DFT results

r²SCAN run on ordered Rb0.75Na0.25TaO3 in #38, NM calculation finished: formation energy = -2.84 eV/atom
r²SCAN run on ordered Sr0.5Ca0.5Hg in #225 finished: formation energy = -0.58 eV/atom
GGA-PBE run on InOF in R-3m finished: formation energy = -1.90 eV/atom
HSE run on Mg2Hf3Ta2O13 in #2, NM calculation finished: formation energy = -3.15 eV/atom
GGA-PBE run on NaPt3O4 in Pm-3n finished: formation energy = -0.74 eV/atom
HSE run on YAuO2 in P63/mmc finished: formation energy = -2.33 eV/atom
r2SCAN+rVV10 run on TlF in #215 finished: formation energy = -1.85 eV/atom; vs observed: TlF (orthorhombic, Pbcm): formation enthalpy = -327 kJ/mol (298 K)
r²SCAN run on TlCrS2 in #166 finished: formation energy = -0.83 eV/atom
r²SCAN run on ordered Ba0.5Sr0.5NpN3 in #23 finished: formation energy = -1.16 eV/atom
r²SCAN run on B1 ZrN finished: formation energy = -1.94 eV/atom; vs observed: formation enthalpy = -365.3 kJ/mol (298 K, NIST-JANAF thermochemical tables)
GGA-PBE run on LiAsO3 in #167 (remark: doubtful: it includes the strain energy of another functional's geometry) finished: formation energy = -1.30 eV/atom
HSE06+D3 run on Y2CBr2 in #164 finished: formation energy = -1.54 eV/atom
r²SCAN run on MoO2Cl2 in #42 finished: formation energy = -1.63 eV/atom; vs observed: MoO2Cl2 (phase not stated): formation enthalpy = -732.1 kJ/mol (298 K)
r2SCAN+rVV10 run on BaAlSiH in #156 finished: formation energy = -0.56 eV/atom
r²SCAN run on Sc2Cl3 in #12 finished: formation energy = -2.01 eV/atom
PBE0 run on Cs2PbZnF6 in #99 finished: formation energy = -2.58 eV/atom